{"compound": "TaCoZn", "space_group": "Cmcm", "method": "r2SCAN meta-GGA", "total magnetic moment per atom [μB/atom]": 0.00}
{"compound": "Li2(SH)(SeH)", "space_group": "Pmc21, orthorhombic", "method": "r2SCAN shifted to the HSE06 gap", "absorption threshold for vertical transitions at α = 1 μm⁻¹ [eV]": 4.61, "computed E_onset − Eg [eV]": 0.46, "absorption threshold for vertical transitions at α = 10 μm⁻¹ [eV]": 6.13, "direct absorption coefficient at 589 nm [per μm]": 0.00, "maximum theoretical PV efficiency for a 0.5-micrometer-thick absorber (direct absorption only) [%]": 0.0}
{"compound": "Y2FeZnC", "space_group": "P4/mmm, tetragonal", "method": "HSE12s", "B0 [GPa]": 109}
{"compound": "NbAsS", "space_group": "Immm, orthorhombic", "system": "uniaxial [001] strain of +3%", "method": "HSE06 hybrid DFT", "computed band gap [eV]": 0.00}
{"compound": "CaMgIn4S8", "space_group": "R3m, rhombohedral", "method": "r2SCAN meta-GGA", "largest squared electromechanical coupling factor for thickness-shear vibration [%]": 4.9, "largest effective transverse piezoelectric coefficient of a clamped film [C/m²]": 0.49, "energy-harvesting figure of merit FOM_max [GPa]": 2.1}
{"compound": "Hf4Ru5Ga", "space_group": "P4/mmm, tetragonal", "method": "r2SCAN meta-GGA", "electric field gradient Vzz at Ga [×10²¹ V/m²]": -4.17, "EFG asymmetry (Ga)": 0.00, "Ga quadrupolar coupling magnitude [MHz]": 17.3, "highest Ga NQR frequency [MHz]": 8.63}
{"compound": "TaTi2SiC4", "space_group": "P3m1, trigonal", "system": "uniaxial [0001] strain of -2.4%", "method": "HSE06 hybrid DFT", "computed band gap [eV]": 0.00}
{"compound": "Y2RuIn3 (10-10)", "space_group": "P63/mmc, hexagonal", "system": "5.0 Å thick film", "method": "r2SCAN meta-GGA", "mean density of states in a window of roughly ±0.2 eV centred on EF [states/eV per atom]": 0.727}
{"compound": "YMgPdIn", "space_group": "F-43m, cubic", "method": "r2SCAN meta-GGA", "remark": "metallic, and in good metals electrons carry most of the heat", "B/G": 4.18, "longitudinal wave velocity [km/s]": 3.91, "transverse elastic wave velocity vt [km/s]": 1.67, "Debye sound velocity vD [km/s]": 1.88, "Debye characteristic temperature [K]": 202, "minimum lattice thermal conductivity [W/m-K]": 0.53}
{"compound": "CuSc2NpO8", "space_group": "C2/m, monoclinic", "method": "HSE06 hybrid DFT", "computed band gap [eV]": 1.83}
{"compound": "tetragonal WO3", "space_group": "P4/ncc, tetragonal", "system": "neutral vacancy on the tungsten sublattice (VW), W-rich", "method": "r2SCAN meta-GGA", "change in total magnetic moment [Bohr magnetons]": 0.0}
{"compound": "C24H24CoN6O4", "space_group": "P-1", "method": "r2SCAN+rVV10", "nearest-neighbour H–C distance [Å]": 1.08, "nearest-neighbour C–O distance [Å]": 1.26, "nearest-neighbour N–C distance [Å]": 1.32, "smallest carbon–carbon separation d_min [Å]": 1.38, "nearest-neighbour Co–O distance [Å]": 2.08}
{"compound": "CaZrNb2O8", "space_group": "I-4m2, tetragonal", "system": "+4.5% [110]/[001] shear strain", "method": "r2SCAN meta-GGA", "median optical transition energy [eV]": 8.105, "E_strain [meV per atom]": 2.156, "shear stress σs [GPa]": 1.139}
{"compound": "Nb3W2Mo4", "space_group": "P-3m1, trigonal", "method": "r2SCAN meta-GGA", "mean atomic volume [Å³/atom]": 16.3}
{"compound": "Co2FeSn", "space_group": "P4/mmm, tetragonal", "method": "PET-OMat-S (machine-learned potential)", "Voigt–Reuss–Hill shear modulus [GPa]": 51.90, "E_Hill [GPa]": 139.4, "elastic constant C11 [GPa]": 224.8, "elastic constant C12 [GPa]": 67.13, "elastic constant C13 [GPa]": 145.8, "elastic constant C33 [GPa]": 187.4}
{"compound": "zinc-blende ZnS", "space_group": "F-43m", "method": "r2SCAN meta-GGA", "largest squared electromechanical coupling factor for thickness-shear vibration [%]": 0.4, "largest effective transverse piezoelectric coefficient of a clamped film [C/m²]": 0.13, "energy-harvesting figure of merit FOM_max [GPa]": 0.2}
{"compound": "V2CP MAX phase", "space_group": "P63/mmc", "method": "r2SCAN meta-GGA", "superconducting energy gap [meV]": 0.030, "London magnetic penetration depth [nm]": 55, "superconducting coherence length [nm]": 2200, "phonon-enhanced Sommerfeld coefficient [mJ/(K² mol of formula units)]": 5.1, "DOS at EF summed over both spin channels [per eV per atom]": 0.40, "plasma frequency [eV]": 4.2}
{"compound": "Pd5Au6Zn", "space_group": "Cmmm, orthorhombic", "method": "r2SCAN meta-GGA", "unscreened Drude plasma frequency ħω_p [eV]": 5.94, "lowest unscreened intraband plasma energy over electric-field directions [eV]": 5.18, "−ε′/ε″ (633 nm)": 0.48, "solar absorptance αs (opaque) [%]": 34, "daylight transmittance of a 10 nm film [%]": 30, "spectral width of the indefinite-permittivity range [eV]": 0.00}
{"compound": "Ti3Ga5", "space_group": "Cmcm, orthorhombic", "method": "r2SCAN meta-GGA", "plasma frequency ωp [eV]": 2.78, "root-mean-square Fermi velocity [×10⁵ m/s]": 3.22, "λ × ρ0 [×10⁻¹⁶ Ω m²]": 21.9, "min. plasma freq. [eV]": 2.63, "maximum Drude plasma frequency [eV]": 2.90, "best-axis ρλ [×10⁻¹⁶ Ω m²]": 21.2}
{"compound": "V2O5", "space_group": "P4/n, tetragonal", "method": "HSEsol", "total magnetic moment per atom [μB/atom]": 0.00}
{"compound": "CaGa3(BO3)4", "space_group": "R32", "method": "r2SCAN meta-GGA", "B0 [GPa]": 174}
{"compound": "Ba2ZnS3", "space_group": "Pnma, orthorhombic", "method": "r2SCAN+rVV10", "computed band gap [eV]": 2.28, "measured": "band gap = 3.18 eV (powder, optical absorption spectrum)"}
{"compound": "RuPSe", "space_group": "P21/c", "system": "S on Se's site, in the growth that favours it most", "method": "r2SCAN with HSE06 band edges", "energy of defect formation with the Fermi level at the gap centre [eV]": 0.26}
{"compound": "Nb2CSb MAX phase", "method": "r2SCAN meta-GGA", "B0 [GPa]": 179}